Simulation summary

1. LiAlSe2 (I-42d): optB88-vdW calculated smallest valence-to-conduction band gap at the same k-point 3.021 eV [experimental value: LiAlSe2 (Pna21): band gap 3.6 eV (powder, optical band gap)]
2. KPb2Br5 (I4/mcm): r2SCAN+rVV10 phonon contribution to the Helmholtz free energy (T = 50 K) 13 meV/atom, phonon contribution to the Helmholtz free energy (T = 100 K) 3 meV/atom, phonon contribution to the Helmholtz free energy (T = 200 K) -32 meV/atom, phonon contribution to the Helmholtz free energy (T = 298 K) -80 meV/atom, phonon contribution to the Helmholtz free energy (T = 600 K) -270 meV/atom, phonon contribution to the Helmholtz free energy (T = 1000 K) -582 meV/atom
3. Sc3Ni2Al (Fd-3m): r2SCAN meta-GGA absolute value of eQV_zz/h at the nickel nucleus 2.88 MHz, highest-frequency Ni NQR line 1.44 MHz, EFG tensor eigenvalue V$_{zz}$ for Al -1.61 ×10²¹ V/m², electric field gradient asymmetry η at the aluminum nucleus 0.00, absolute value of eQV_zz/h at the aluminum nucleus 5.69 MHz, highest-frequency Al NQR line 1.71 MHz
4. rhombohedral Ti$_2$ScB$_6$(10-11) (R-3m): r2SCAN meta-GGA work function 3.39 eV